Calculated properties

With r2SCAN, we obtain for MgAl₂O₄ spinel [Fd-3m] a volume of 10 Å³/atom. When it is measured, the volume is 9.45 Å³/atom (diffraction).
With r2SCAN+rVV10, we obtain for hexagonal KNaLi₁₂S₇ [P-6] a volume of 16 Å³/atom.
Calculations on hexagonal WReSe₂Te₂ [P-6m2] with rev-vdW-DF2 yield a volume of 22 Å³/atom.
With r2SCAN+U, we obtain for tetragonal Sr₂NiRhO₆ [I4/m] a volume of 12 Å³/atom.
With r2SCAN, we obtain for monoclinic Cd₂P₂O₇ [C2/m] a volume of 12 Å³/atom. As measured, Cd2P2O7 (P-1) has a volume of 12.12 Å³/atom (292 K, diffraction).
With r2SCAN, we obtain for rock-salt CdTe [Fm-3m] a volume of 28 Å³/atom. As measured, CdTe (F-43m) has a volume of 34.01 Å³/atom (diffraction).
With r2SCAN, we obtain for cubic LaIr₂ [Fd-3m] a volume of 19 Å³/atom. Measurements on it find a volume of 18.92 Å³/atom (diffraction).
With PET-OMAD-S (machine-learned potential), we obtain for TiVC2 [P4/mmm] a volume of 9 Å³/atom.
With r2SCAN+D4, we obtain for AlGeS [R-3m] a volume of 22 Å³/atom.
Calculations on hexagonal CsZnF₃ [P6₃/mmc] with r2SCAN yield a volume of 18 Å³/atom.
Calculations on NaSn [P4/mmm] with PBEsol yield a volume of 25 Å³/atom. In the lab, NaSn (I41/acd) shows a volume of 29.73 Å³/atom (diffraction).
Calculations on monoclinic Tl₈Co₃Cl₁₄ [C2] with r2SCAN+U+rVV10 yield a volume of 26 Å³/atom.